Experimental results

formula, source, cell volume V [Å³]
"Li2ZnGeSe4 (Pc, 16 atoms per cell, 296 K, diffraction)", measured, 370.4
"C10H7F2INO2 (P-1, Z = 2, 173 K, diffraction)", measured, 568.8
"Be3Al2Si6O18 (beryl, P6/mcc, Z = 2, 298 K, X-ray diffraction)", measured, 676
"Sn (tetragonal, I41/amd, 4 atoms per cell, 298 K)", measured, 108.1